DFT results

Crystal, Space group, System, Theory, Remark, Result, expt.
SnCrKS₄, "Pm, monoclinic", -, r2SCAN+rVV10, -, average volume per atom 24 Å3/atom, -
CdIn2Se4, P-42m, -, HSE06, -, calculated minimum direct band gap 1.78 eV, smallest direct gap = 1.72 eV (photocurrent spectral response in a photoelectrochemical cell)
Th₂CoN₃, "Immm, orthorhombic", -, r2SCAN, -, theoretical density 11.10 g/cc; signed distance to the hull of all other phases (positive above) -2 meV atom⁻¹; cohesive energy (E_coh) 6.60 eV/atom; electronic DOS g(EF) 0.20 per eV per atom, -
ilmenite NaBiO3, R-3, -, r2SCAN, -, Fröhlich polaron coupling constant αe of conduction-band electrons 1.45; Eb of the large electron polaron 83.3 meV; mean longitudinal optical phonon energy ħω_LO 57 meV; high-frequency dielectric constant ε∞ used in the polaron model 4.02; zero-frequency permittivity ε(0) used in polaron modelling 9.6, -
β-SrCN₂, -, -, PET-OMAD-S (machine-learned potential), -, directionally averaged lattice thermal conductivity κL at room temperature 9.350 W/m·K; lattice thermal conductivity κ⊥ (normal to c) at room temperature 9.286 W/m·K; c-axis lattice thermal conductivity at room temperature 9.478 W/m·K; average κL at room temperature (isotopically pure) 9.388 W/m·K, -
Ti, "Fm-3m, cubic", pressure: 12 GPa, r2SCAN, -, bulk resistivity at room temperature 33 μΩ cm, "Ti (P63/mmc) at ambient pressure: resistivity = 39 μΩ cm (polycrystal, 273 K, handbook value)"
SbOSeCl₇, "P1, triclinic", -, r2SCAN+D4, -, theoretical density 2.86 g/cc; signed distance to the hull of all other phases (positive above) 16 meV atom⁻¹, -
GaInN₂, "P-4m2, tetragonal", (110) plane strained biaxially by -2%, GFN1-xTB (tight binding), -, average volume per atom 15 Å3/atom, -
α-CaF₂, -, pressure: 4 GPa, PBE, -, calculated bandgap energy 7.4 eV, CaF2 (Fm-3m) at ambient pressure: band gap = 12.0 eV
cubic perovskite SrSiO₃, -, -, r2SCAN, -, formation energy per atom -3.0 eV/atom, "SrSiO3 (C2/c): formation enthalpy = -1633 kJ/mol (298 K, Kubaschewski's thermochemical tables)"
PtZrGe, "F-43m, cubic", uniaxial strain ∥ [110]: -1%, SevenNet-l3i5 (machine-learned potential), -, average volume per atom 20 Å3/atom, "unstrained PtZrGe (Pnma): volume = 16.91 Å³/atom (295 K, diffraction)"
gallium-doped silicon grown at 950 °C with a dopant concentration of 10^19.1 cm⁻³, -, -, "HSE (25% exact exchange in Si, 33% in Ge) defect energies in mass action", -, log10 hole carrier concentration (cm-3) 19.04, -
Si, -, -, WC, -, calculated bandgap energy 0.5 eV, "band gap = 1.12 eV (cubic, 298 K)"
Pt₃Rb₂Se₄, "Fmmm, orthorhombic", -, HSE06, -, formation energy per atom -0.9 eV/atom, -
NbSeS₂, "P2₁/m, monoclinic", -, optB86b-vdW, -, energy of exfoliation 27.9 meV/Å², -
NH₄AgMoS₄, "I-4, tetragonal", -, r2SCAN+rVV10, -, theoretical density 3.23 g/cc; signed distance to the hull of all other phases (positive above) 56 meV atom⁻¹; cohesive energy (E_coh) 3.66 eV/atom, -
TiSrTeO₆, "P312, trigonal", -, r2SCAN, -, calculated bandgap energy 3.1 eV, -
Zr₂PbBaO₆, "Amm2, orthorhombic", "neutral O vacancy (6-fold site), 30-atom host supercell", HSE06@PBE, doubtful, calculated E_LUMO − E_HOMO 0.313 eV, -
alpha-MgH2, P42/mnm, +4.5% shear strain between [001] and [100], GW (G₀W₀@LDA), -, calculated minimum direct band gap 6.351 eV, -
ZrBeP, P63/mmc, -, PBEsol, -, "mean linear thermal expansion coefficient at room temperature (full QHA, PBEsol) 10.8 ppm/K; proportion of the positive thermal expansion contribution cancelled by negative-Grüneisen phonons at room temperature in PBEsol 0.0 %", -
BeSO4, I-4, -, PET-OMAD-S (machine-learned potential), -, average volume per atom 12 Å3/atom, volume = 11.59 Å³/atom (diffraction)
MgSiF6, R-3, -, the Bethe-Salpeter equation (on r2SCAN's bands), -, "BSE-calculated electron–hole binding energy of the lowest-lying spin-singlet exciton 1.986 eV; first bright exciton energy above S1 683 meV; total oscillator strength density of the lowest-lying bright exciton 0.32 per nm³; f_osc (first bright exciton, optimal polarization) 0.5 per nm³", -
CAs₂O₅, "P2₁3, cubic", -, HSE06, -, calculated bandgap energy 5.6 eV, -
ReThN₃, "R-3c, rhombohedral", -, r2SCAN+rVV10, -, average volume per atom 12 Å3/atom, -
Sr2BiNbO6, Amm2, -, PBEsol, -, orientationally averaged effective hole mass (harmonic average) 1.643 mₑ, -
Zn2STe, R3m, -0.8% biaxial strain in the (0001) plane, PET-OMAD-S (machine-learned potential), -, average volume per atom 23 Å3/atom, -
NiW₃, "Pm-3m, cubic", -, r2SCAN, -, lowest zone-center optical phonon frequency (negative if imaginary) 152.0 cm-1; electron-phonon mass enhancement parameter λ 0.561; electronic MFP λe (T = 300 K) 4.910 nm, -
GaIn2P3, P3m1, -, HSE06, -, calculated minimum direct band gap 1.443 eV, -
SnGeO₃, "C2/m, monoclinic", -, "r2SCAN, averaged at 300 K", -, avg. mh* 0.67 mₑ, -
purple plague (Al₂Au), -, (110) plane strained biaxially by +1.6%, PBEsol, -, lowest zone-center optical phonon frequency (negative if imaginary) 217.0 cm-1; electron-phonon mass enhancement parameter λ 0.340; electronic MFP λe (T = 300 K) 18.09 nm, -
InAl2As3, I-4m2, -, PBEsol, -, orientationally averaged effective hole mass (harmonic average) 0.159 mₑ, -
Ag₃CsS₂, "P-3m1, trigonal", -, r2SCAN+rVV10, -, average volume per atom 29 Å3/atom, Ag3CsS2 (C2/m): volume = 24.09 Å³/atom (diffraction)